Computed values

Task: estimate the PET-OMat-S (machine-learned potential) result for the (11-20) surface of MgZn4Te5 (space group R3m) (6.5 Å film).
Answer: E_surf 0.26 J/m^2

Task: estimate the r2SCAN+U result for MnLi5O6 (space group C2/m, no. 12).
Answer: largest local moment 2.41 Bohr magnetons, spontaneous magnetization 0.70 T, magnitude of the spin polarisation of the Fermi-level density of states 100 % and ferromagnetic stabilization energy relative to the lowest competing magnetic order 34.8 meV per magnetic atom

Task: estimate the HSE06 result for tetragonal bismuth titanate.
Answer: calculated energy gap 2.84 eV
Measurements on Bi4Ti3O12 (phase not stated) find a band gap of 2.9 eV (photocatalyst sample).

Task: estimate the r2SCAN result for KScSiO4 (space group I-4).
Answer: formation energy -3.04 eV/atom

Q: What does HSE06 defect energies in mass action give for a 4H-SiC crystal grown in hydrogen (10^−1 bar, 1350 °C, anion share 1) with Al incorporated at 10^18.9 cm⁻³ (remark: hydrogen from H2 or its compound with the anion, whichever gives it the lower chemical potential)?
A: The log₁₀ of the valence-band hole concentration in cm⁻³ is 17.74, the log₁₀ of the concentration of compensating charges in cm⁻³ is 14.41 and the solute supersaturation Δμ is -0.0274 eV.

Q: What does PBE give for orthorhombic AlTmO3?
A: The modulus of rigidity is 116 GPa and the Young's modulus of elasticity is 290 GPa.

Task: estimate the r2SCAN+U result for ReCeBa2O6 (space group C2/m, no. 12).
Answer: crystal density 7.56 g/cm3 and formation energy with respect to competing phases 2 meV/atom

Q: What does r2SCAN+rVV10 give for AuCs2Br (space group R-3m, no. 166)?
A: The crystal density is 4.86 g/cm3, the formation energy with respect to competing phases is 77 meV/atom and the cohesive energy Ec is 2.83 eV/atom.

Task: estimate the r2SCAN result for PbPt2Gd2 (space group P4/mbm, no. 127).
Answer: largest local moment 7.04 Bohr magnetons, spontaneous magnetization 0.00 T, magnitude of the spin polarisation of the Fermi-level density of states 0.0 % and ferromagnetic stabilization energy relative to the lowest competing magnetic order -5 meV per magnetic atom

Q: What does r2SCAN+rVV10 give for ScCdCsTe3 (space group Cmcm, no. 63)?
A: The crystal density is 5.33 g/cm3, the formation energy with respect to competing phases is 12 meV/atom and the cohesive energy Ec is 3.47 eV/atom.

Task: estimate the LDA result for BiRbS2 (space group R-3m, no. 166).
Answer: calculated energy gap 1.26 eV
When BiRbS2 (R-3m) is measured, the band gap is 1.36 eV (300 K, thermal gap).

Task: estimate the r2SCAN result for MoNbN2 (space group P-6m2, no. 187).
Answer: formation energy -0.84 eV/atom